First-principles data

| formula | symmetry | case | functional | result | measured |
|---|---|---|---|---|---|
| Ba₄PtGa₃ | Pmm2 | - | r²SCAN | electronic density of states at the Fermi level N(E_F) 0.98 per eV per atom | - |
| Sc4Al3InO12 | P-1 | - | GGA-PBEsol | compression modulus 199 GPa | - |
| silver(II) fluoride (AgF₂) | Cmce | - | HSE06+D3(BJ) | DOS near E_F (about ±0.2 eV) 0.398 states/eV per atom | - |
| LaZr₂Pd₉ | P4/mmm | - | r²SCAN | compression modulus 157 GPa | - |
| Y4Au3Li | P4/mmm | +2.4% biaxial strain in the (001) plane, other dimensions held | PET-OMat-S (machine-learned potential) | frequency of the lowest Γ-point optical mode (negative values denote imaginary frequencies) 26.87 1/cm | - |
| A15 Nb₃Au | - | - | r2SCAN+D3 | V/N 17.5 Å³/atom | volume 17.73 Å³/atom (diffraction) |
| CsCeCdSe₃ | Cmcm | - | r2SCAN+rVV10 | electron effective mass along the a axis 12 m0; c-axis electron effective mass 26 m0 | - |
| (010)-oriented Co₂Ag₃Al₃ surface | Cm | slab thickness = 5.7 Å | GGA-PBEsol | DOS near E_F (about ±0.2 eV) 0.646 states/eV per atom; spin polarisation in the vicinity of the Fermi level -24.62 %; largest on-site spin moment 1.194 Bohr magnetons | - |
| ScRhO3 | R32 | - | HSE | calculated smallest valence-to-conduction band separation at the same k-point 3.12 eV; calculated band gap with SOC 3.06 eV | - |
| barium orthotellurate (Ba₃TeO₆) | R3̄ | at 300 kelvin | r²SCAN | force from third-order IFCs as % of that from second-order IFCs at classical thermal displacements 15; percentage of the inverse lifetime of heat-carrying phonons due to four-phonon collisions 4; percentage contribution of tunneling to thermal conductivity 9 | - |
| TiRhPtZn | F4̄3m | - | r²SCAN | absorption cross section per unit volume of a small sphere in water from 400 to 700 nm 9.3 μm²/μm³; absorption cross section per unit volume of a small sphere in water from 700 to 1350 nm 6.2 μm²/μm³ | - |
| Dy₃FeGaS₇ | P6₃ | - | r2SCAN and HSE06 | max. longitudinal piezo coefficient e 1.00 C/m2; maximum longitudinal piezoelectric strain constant 12.1 pC/N; largest shear piezoelectric strain coefficient 12.8 pC/N; magnitude of the piezoelectric charge constant under hydrostatic pressure 4.8 pC/N; longitudinal piezoelectric g constant maximised over direction 78.5 mV m/N; maximum thickness-mode electromechanical coupling coefficient k_t² 6.0 % | - |